## MnNiZnO₄ [P4₁22]
HSE06 results
calculated minimum direct band gap: 2.90 eV

## NpNa₄O₅ [I4/m]
HSE06 results
calculated minimum direct band gap: 4.18 eV
calculated band gap in the presence of spin-orbit coupling: 3.73 eV

## ZnCd₂MgSe₄ [I4̄]
r²SCAN+rVV10 results
calculated minimum direct band gap: 1.71 eV

## VS2 [P63/mmc]
HSE06+D3 results
calculated minimum direct band gap: 1.21 eV
density: 3.91 g/cm^3
decomposition energy (negative if stable): 121 meV/atom

## weberite Naples yellow [Ima2]
HSE06 results
calculated minimum direct band gap: 3.46 eV
calculated band gap in the presence of spin-orbit coupling: 3.15 eV
density: 8.25 g/cm^3
decomposition energy (negative if stable): 15 meV/atom

## BaAl2O4 [P6322]
GW (G₀W₀@r²SCAN) results
calculated minimum direct band gap: 6.89 eV
QP weight at the VBM: 0.79
QP weight at the CBM: 0.87
calculated band gap in the presence of spin-orbit coupling: 6.73 eV
calculated minimum direct band gap with spin-orbit coupling: 6.88 eV
observed: BaAl2O4 (P63): optical gap = 6.5 eV (roughly, at 10 K, by ultraviolet excitation spectroscopy, on a powder)

## Pu₂AcCs₃S₆ [C2/m]
r²SCAN+rVV10 results
calculated minimum direct band gap: 0.92 eV

## SrMn₃As₃O₁₂ [Imma]
HSE06 results
calculated minimum direct band gap: 1.69 eV

## Zr₇K₂Cl₁₈ [P1̄]
HSE06 results
calculated minimum direct band gap: 1.12 eV

## La₂Li₂O₂TeSe [P4mm]
r2SCAN results
calculated minimum direct band gap: 2.77 eV
calculated band gap in the presence of spin-orbit coupling: 2.54 eV

## C₆H₁₈Cl₄P₂Re [P2₁/c]
HSE06 results
calculated minimum direct band gap: 3.11 eV

## PtBaNa₂H₈ [P3̄m1]
HSE06 results
calculated minimum direct band gap: 3.22 eV
calculated band gap in the presence of spin-orbit coupling: 2.17 eV
calculated minimum direct band gap with spin-orbit coupling: 3.25 eV